First-principles data

At the DFT-r2SCAN level, the palladium fluoride PdF2 (I41/amd) shows a volume per atom of 15.0 Å^3/atom. When PdF2 (P42/mnm) is measured, the volume is 13.64 Å³/atom (diffraction).

According to DFT-r2SCAN, YbOs2Si2 (I4/mmm) has a volume per atom of 16.6 Å^3/atom.

At the DFT-r2SCAN level, delta′-NbN (P63/mmc) (-1% biaxial strain in the (0001) plane) shows a volume per atom of 10.5 Å^3/atom. Measurements on unstrained NbN (P63/mmc) find a volume of 10.55 Å³/atom (diffraction).

According to r2SCAN+rVV10, Ca5HgBi3 (P63/mcm) has a volume per atom of 30.0 Å^3/atom.

According to DFT-PBEsol, the magnesium tin oxide MgSnO2 (P-4m2) has a volume per atom of 15.3 Å^3/atom.

At the DFT-PBEsol level, B2 AlRh (-1% uniaxial strain along [111]) shows a volume per atom of 13.1 Å^3/atom.

According to DFT-r2SCAN, the Ac-Ir compound Ac3Ir (P-3m1) has a volume per atom of 40.8 Å^3/atom.

According to DFT-r2SCAN, the calcium magnesium antimonide Ca2MgSb2 (P4/mbm) (no spin) has a volume per atom of 29.0 Å^3/atom.